With DFT (r2SCAN), we obtain for intermetallic HfFeSn [F-43m] a calculated band gap of 0.00 eV. Calculations on ordered K0.5Na0.5H [R-3m] with evGW0 yield a calculated band gap of 6.67 eV. Experiment gives V2O5 (Pmmn) a band gap of 2.2 eV. With r2SCAN+rVV10, we obtain for V2O5 [C2/m] a calculated band gap of 2.38 eV. With r2SCAN+U, we obtain for manganese oxide (Mn3O4) [R-3m] a calculated band gap of 0.39 eV. With DFT (r2SCAN), we obtain for intermetallic ThPd5 [P6/mmm] a calculated band gap of 0.00 eV. Calculations on sodium manganese chloride (Na2MnCl6) [P42/mnm] with DFT-PBE yield a calculated band gap of 1.10 eV. When unstrained SnS2 (hexagonal, P-3m1) is measured, the band gap is 2.3 eV. With PBE+D3(BJ), we obtain for 2H-SnS2 (biaxial ε_∥ = -0.8%, (0001) plane) a calculated band gap of 1.27 eV. In experiments on BaAg2SiSe4 (tetragonal, I-42m), the band gap is 1.83 eV. Calculations on BaAg2SiSe4 [I222] with DD-r2SCANH with spin-orbit coupling yield a calculated band gap of 1.59 eV. Calculations on Bi2O2(NO2)Cl [Cmm2] with hybrid DFT (HSE06) yield a calculated band gap of 3.10 eV. In experiments on GaP0.5As0.5 (alloy, F-43m), the band gap is 2.0 eV (300 K). With DFT (LDA), we obtain for CuAu-ordered GaP0.5As0.5 a calculated band gap of 0.90 eV. Calculations on ordered Si0.5Ge0.25Sn0.25 [Pmm2] (biaxial ε_∥ = +2.25%, (001) plane) with DFT (LDA) yield a calculated band gap of 0.00 eV. With DFT-PBE, we obtain for the (010) surface of barium aluminum silicide (Ba3Al2Si2) [Immm] (7.7 Å slab) a calculated band gap of 0.00 eV.